Sodium (Na)
Electron affinity: 53 kJ/mol

Magnesium (Mg)
Electron affinity: no stable anion